{"compound": "ZnGa2TeSe3", "space_group": "No. 1", "system": "hole-type charge carriers", "method": "r2SCAN + spin-orbit coupling", "Seebeck coefficient at 900 K and a carrier concentration of 1e+18 cm⁻³ [μV/K]": 654, "Seebeck coefficient at 900 K and a carrier concentration of 1e+19 cm⁻³ [μV/K]": 457, "Seebeck coefficient at 900 K and a carrier concentration of 1e+20 cm⁻³ [μV/K]": 270, "Seebeck coefficient at 900 K and a carrier concentration of 1e+21 cm⁻³ [μV/K]": 126}
{"compound": "ordered Zr0.25Hf0.75Si0.75Ge0.25", "space_group": "No. 6", "method": "DFT (r2SCAN)", "⟨dNN⟩ (Hf site, 7-fold coordination) [Å]": 2.770}
{"compound": "Na2LiMgH5", "space_group": "No. 36", "method": "DFT (r2SCAN)", "electron effective mass along the a axis [m0]": 0.39, "electron effective mass along the c axis [m0]": 1.2}
{"compound": "SiO2", "space_group": "No. 12", "method": "DFT (r2SCAN)", "cell volume per atom [Å^3/atom]": 19.4, "lab value": "volume = 19.54 Å³/atom (240 K, diffraction)"}